Simulation summary

Calculations on La2Au4AlGe3 in P-4m2 with r2SCAN meta-GGA yield an E above hull of 8 meV/atom, a cohesive energy per atom of 4.39 eV atom⁻¹, a total density of states (TDOS) at E<sub>F</sub> of 0.33 per eV per atom, an unrenormalised electronic heat capacity coefficient of 7.8 mJ/(mol K²), a theoretical density of 10.43 g/cm^3 and a spin-orbit-corrected formation energy per atom of -0.731 eV atom⁻¹.

With r2SCAN meta-GGA, we obtain for tetragonal Rh<sub>2</sub>ZnGa in P4/mmm an E above hull of 13 meV/atom, a cohesive energy per atom of 4.46 eV atom⁻¹, a total density of states (TDOS) at E<sub>F</sub> of 0.27 per eV per atom, an unrenormalised electronic heat capacity coefficient of 2.52 mJ/(mol K²) and a theoretical density of 10.6 g/cm^3.

With r2SCAN meta-GGA, we obtain for tetragonal MoRuZn in I4mm an E above hull of 81 meV/atom, a cohesive energy per atom of 4.49 eV atom⁻¹, a total density of states (TDOS) at E<sub>F</sub> of 0.47 per eV per atom, an unrenormalised electronic heat capacity coefficient of 3.30 mJ/(mol K²) and a theoretical density of 10.19 g/cm^3.

Calculations on orthorhombic NbMnAl in Imma with r2SCAN meta-GGA yield an E above hull of 0.0 meV/atom, a cohesive energy per atom of 4.75 eV atom⁻¹, a total density of states (TDOS) at E<sub>F</sub> of 0.34 per eV per atom, an unrenormalised electronic heat capacity coefficient of 2.40 mJ/(mol K²) and a theoretical density of 6.33 g/cm^3.

With r2SCAN meta-GGA, we obtain for orthorhombic VCoB in Pmma an E above hull of 57 meV/atom, a cohesive energy per atom of 5.75 eV atom⁻¹, a total density of states (TDOS) at E<sub>F</sub> of 0.41 per eV per atom, an unrenormalised electronic heat capacity coefficient of 2.88 mJ/(mol K²) and a theoretical density of 7.07 g/cm^3.

With r2SCAN meta-GGA, we obtain for rhombohedral RuRh<sub>2</sub>Pt in R-3m an E above hull of 16 meV/atom, a cohesive energy per atom of 5.74 eV atom⁻¹, a total density of states (TDOS) at E<sub>F</sub> of 0.93 per eV per atom, an unrenormalised electronic heat capacity coefficient of 8.76 mJ/(mol K²), a theoretical density of 14.81 g/cm^3 and a spin-orbit-corrected formation energy per atom of -0.021 eV atom⁻¹.

With r2SCAN meta-GGA, we obtain for monoclinic CuAg<sub>8</sub> in C2/m an E above hull of 41 meV/atom, a cohesive energy per atom of 2.94 eV atom⁻¹, a total density of states (TDOS) at E<sub>F</sub> of 0.26 per eV per atom, an unrenormalised electronic heat capacity coefficient of 5.49 mJ/(mol K²) and a theoretical density of 10.25 g/cm^3.

With r2SCAN meta-GGA, we obtain for rhombohedral YMnNi<sub>2</sub> in R-3m an E above hull of 42 meV/atom, a cohesive energy per atom of 4.45 eV atom⁻¹, a total density of states (TDOS) at E<sub>F</sub> of 0.49 per eV per atom, an unrenormalised electronic heat capacity coefficient of 4.60 mJ/(mol K²) and a theoretical density of 6.48 g/cm^3.

Calculations on tetragonal TiVAg in I4/mmm with r2SCAN meta-GGA yield an E above hull of 111 meV/atom, a cohesive energy per atom of 4.00 eV atom⁻¹, a total density of states (TDOS) at E<sub>F</sub> of 0.83 per eV per atom, an unrenormalised electronic heat capacity coefficient of 5.85 mJ/(mol K²) and a theoretical density of 6.84 g/cm^3.

Calculations on La3Ni2Rh2As4 in P-3m1 with r2SCAN meta-GGA yield an E above hull of 59 meV/atom, a cohesive energy per atom of 5.05 eV atom⁻¹, a total density of states (TDOS) at E<sub>F</sub> of 0.46 per eV per atom, an unrenormalised electronic heat capacity coefficient of 12.0 mJ/(mol K²) and a theoretical density of 7.68 g/cm^3.

Calculations on trigonal ScHf<sub>3</sub>Zn<sub>8</sub> in P3m1 with r2SCAN meta-GGA yield an E above hull of 26 meV/atom, a cohesive energy per atom of 3.20 eV atom⁻¹, a total density of states (TDOS) at E<sub>F</sub> of 0.62 per eV per atom, an unrenormalised electronic heat capacity coefficient of 17.4 mJ/(mol K²), a theoretical density of 9.41 g/cm^3 and a spin-orbit-corrected formation energy per atom of -0.291 eV atom⁻¹.

With r2SCAN meta-GGA, we obtain for YBCO-247 (Ba4Y2Cu7O15) an E above hull of 4 meV/atom, a cohesive energy per atom of 5.05 eV atom⁻¹, a total density of states (TDOS) at E<sub>F</sub> of 0.18 per eV per atom, an unrenormalised electronic heat capacity coefficient of 12.0 mJ/(mol K²) and a theoretical density of 6.28 g/cm^3.

With r2SCAN meta-GGA, we obtain for cubic TiNiCu<sub>2</sub> in F-43m an E above hull of 82 meV/atom, a cohesive energy per atom of 4.43 eV atom⁻¹, a total density of states (TDOS) at E<sub>F</sub> of 0.77 per eV per atom, an unrenormalised electronic heat capacity coefficient of 7.24 mJ/(mol K²) and a theoretical density of 7.91 g/cm^3.

With r2SCAN meta-GGA, we obtain for hexagonal La<sub>2</sub>Mg<sub>6</sub>Zn<sub>3</sub> in P-62m an E above hull of 91 meV/atom, a cohesive energy per atom of 2.18 eV atom⁻¹, a total density of states (TDOS) at E<sub>F</sub> of 0.56 per eV per atom, an unrenormalised electronic heat capacity coefficient of 14.6 mJ/(mol K²) and a theoretical density of 3.85 g/cm^3.

Calculations on tetragonal LaHfIr<sub>2</sub>Al in I-4m2 with r2SCAN meta-GGA yield an E above hull of 10 meV/atom, a cohesive energy per atom of 6.57 eV atom⁻¹, a total density of states (TDOS) at E<sub>F</sub> of 0.65 per eV per atom, an unrenormalised electronic heat capacity coefficient of 7.60 mJ/(mol K²), a theoretical density of 11.74 g/cm^3 and a spin-orbit-corrected formation energy per atom of -0.942 eV atom⁻¹.

With r2SCAN meta-GGA, we obtain for cubic TaWZn<sub>4</sub> in F-43m an E above hull of 14 meV/atom, a cohesive energy per atom of 3.70 eV atom⁻¹, a total density of states (TDOS) at E<sub>F</sub> of 0.33 per eV per atom, an unrenormalised electronic heat capacity coefficient of 4.62 mJ/(mol K²), a theoretical density of 12.36 g/cm^3 and a spin-orbit-corrected formation energy per atom of -0.064 eV atom⁻¹.

With r2SCAN meta-GGA, we obtain for rhombohedral RbIr(PO<sub>4</sub>)<sub>2</sub> in R-3 an E above hull of 13 meV/atom, a cohesive energy per atom of 5.00 eV atom⁻¹, a total density of states (TDOS) at E<sub>F</sub> of 0.20 per eV per atom, an unrenormalised electronic heat capacity coefficient of 5.8 mJ/(mol K²), a theoretical density of 4.48 g/cm^3 and a spin-orbit-corrected formation energy per atom of -1.903 eV atom⁻¹.

With r2SCAN meta-GGA, we obtain for V5AlC2 in Immm an E above hull of 90 meV/atom, a cohesive energy per atom of 5.71 eV atom⁻¹, a total density of states (TDOS) at E<sub>F</sub> of 0.47 per eV per atom, an unrenormalised electronic heat capacity coefficient of 8.80 mJ/(mol K²) and a theoretical density of 5.55 g/cm^3.

Calculations on orthorhombic Ti<sub>3</sub>Ni<sub>5</sub> in Ibam with r2SCAN meta-GGA yield an E above hull of 42 meV/atom, a cohesive energy per atom of 5.06 eV atom⁻¹, a total density of states (TDOS) at E<sub>F</sub> of 0.59 per eV per atom, an unrenormalised electronic heat capacity coefficient of 11.12 mJ/(mol K²) and a theoretical density of 7.32 g/cm^3.

With r2SCAN+rVV10, we obtain for tetragonal Sr<sub>2</sub>IrN in I-42d an E above hull of 35 meV/atom, a cohesive energy per atom of 4.66 eV atom⁻¹, a total density of states (TDOS) at E<sub>F</sub> of 0.51 per eV per atom, an unrenormalised electronic heat capacity coefficient of 4.84 mJ/(mol K²), a theoretical density of 5.98 g/cm^3 and a spin-orbit-corrected formation energy per atom of -0.576 eV atom⁻¹.

Calculations on tetragonal YZr<sub>2</sub>Ga<sub>9</sub> in P4/mmm with r2SCAN meta-GGA yield an E above hull of 41 meV/atom, a cohesive energy per atom of 3.92 eV atom⁻¹, a total density of states (TDOS) at E<sub>F</sub> of 0.31 per eV per atom, an unrenormalised electronic heat capacity coefficient of 8.8 mJ/(mol K²) and a theoretical density of 7.03 g/cm^3.

Calculations on Ca4MgZn in F-43m with r2SCAN meta-GGA yield an E above hull of 0.0 meV/atom, a cohesive energy per atom of 2.04 eV atom⁻¹, a total density of states (TDOS) at E<sub>F</sub> of 0.81 per eV per atom, an unrenormalised electronic heat capacity coefficient of 11.40 mJ/(mol K²) and a theoretical density of 2.08 g/cm^3.

Calculations on La2Rh3In5 in Cmc21 with r2SCAN meta-GGA yield an E above hull of 40 meV/atom, a cohesive energy per atom of 4.30 eV atom⁻¹, a total density of states (TDOS) at E<sub>F</sub> of 0.56 per eV per atom, an unrenormalised electronic heat capacity coefficient of 13.3 mJ/(mol K²) and a theoretical density of 8.65 g/cm^3.

Calculations on In2SnBi in P4mm with r2SCAN+rVV10 yield an E above hull of 122 meV/atom, a cohesive energy per atom of 2.72 eV atom⁻¹, a total density of states (TDOS) at E<sub>F</sub> of 0.51 per eV per atom, an unrenormalised electronic heat capacity coefficient of 4.84 mJ/(mol K²), a theoretical density of 8.36 g/cm^3 and a spin-orbit-corrected formation energy per atom of 0.098 eV atom⁻¹.

Calculations on monoclinic Li<sub>2</sub>Tl<sub>3</sub>NpSe<sub>6</sub> in C2/m with r2SCAN+rVV10 yield an E above hull of 108 meV/atom, a cohesive energy per atom of 3.47 eV atom⁻¹, a total density of states (TDOS) at E<sub>F</sub> of 0.33 per eV per atom, an unrenormalised electronic heat capacity coefficient of 9.2 mJ/(mol K²), a theoretical density of 7.34 g/cm^3 and a spin-orbit-corrected formation energy per atom of -0.831 eV atom⁻¹.

Calculations on NiAs-type CrSb with r2SCAN meta-GGA yield an E above hull of 0.0 meV/atom, a cohesive energy per atom of 3.16 eV atom⁻¹, a total density of states (TDOS) at E<sub>F</sub> of 0.41 per eV per atom, an unrenormalised electronic heat capacity coefficient of 1.92 mJ/(mol K²), a theoretical density of 6.91 g/cm^3 and a spin-orbit-corrected formation energy per atom of -0.147 eV atom⁻¹. As measured, it has a Sommerfeld coefficient of 4 mJ/(mol K²) (from 0.45 to 20 K, from the heat capacity, on a single crystal), a density of 7.11 g/cm³ and a formation enthalpy of -5.999 kJ/mol (powder, 298 K, high-temperature direct synthesis calorimetry).

Calculations on cubic NiGaSi in F-43m with r2SCAN meta-GGA yield an E above hull of 23 meV/atom, a cohesive energy per atom of 4.41 eV atom⁻¹, a total density of states (TDOS) at E<sub>F</sub> of 0.30 per eV per atom, an unrenormalised electronic heat capacity coefficient of 2.13 mJ/(mol K²) and a theoretical density of 6.26 g/cm^3.

Calculations on hexagonal Nb<sub>4</sub>SnC<sub>2</sub>Se in P-6m2 with r2SCAN meta-GGA yield an E above hull of 32 meV/atom, a cohesive energy per atom of 6.47 eV atom⁻¹, a total density of states (TDOS) at E<sub>F</sub> of 0.39 per eV per atom, an unrenormalised electronic heat capacity coefficient of 7.36 mJ/(mol K²), a theoretical density of 8.01 g/cm^3 and a spin-orbit-corrected formation energy per atom of -0.630 eV atom⁻¹.

Calculations on BaV7O9 in P4/mmm with r2SCAN+U yield an E above hull of 186 meV/atom, a total density of states (TDOS) at E<sub>F</sub> of 0.13 per eV per atom, an unrenormalised electronic heat capacity coefficient of 5.4 mJ/(mol K²) and a theoretical density of 5.52 g/cm^3.

With r2SCAN+rVV10, we obtain for mitrofanovite Pt3Te4 in R-3m an E above hull of 0.0 meV/atom, a cohesive energy per atom of 4.46 eV atom⁻¹, a total density of states (TDOS) at E<sub>F</sub> of 0.29 per eV per atom, an unrenormalised electronic heat capacity coefficient of 4.76 mJ/(mol K²), a theoretical density of 10.97 g/cm^3 and a spin-orbit-corrected formation energy per atom of -0.380 eV atom⁻¹.

Calculations on tetragonal Ca<sub>2</sub>NiIr<sub>3</sub>Ge<sub>4</sub> in P-4m2 with r2SCAN meta-GGA yield an E above hull of 69 meV/atom, a cohesive energy per atom of 5.19 eV atom⁻¹, a total density of states (TDOS) at E<sub>F</sub> of 0.56 per eV per atom, an unrenormalised electronic heat capacity coefficient of 13.1 mJ/(mol K²), a theoretical density of 9.45 g/cm^3 and a spin-orbit-corrected formation energy per atom of -0.613 eV atom⁻¹.

With r2SCAN meta-GGA, we obtain for monoclinic YbAu<sub>2</sub>In<sub>4</sub> in P2<sub>1</sub>/m an E above hull of 8 meV/atom, a cohesive energy per atom of 3.13 eV atom⁻¹, a total density of states (TDOS) at E<sub>F</sub> of 0.39 per eV per atom, an unrenormalised electronic heat capacity coefficient of 6.51 mJ/(mol K²), a theoretical density of 10.64 g/cm^3 and a spin-orbit-corrected formation energy per atom of -0.501 eV atom⁻¹.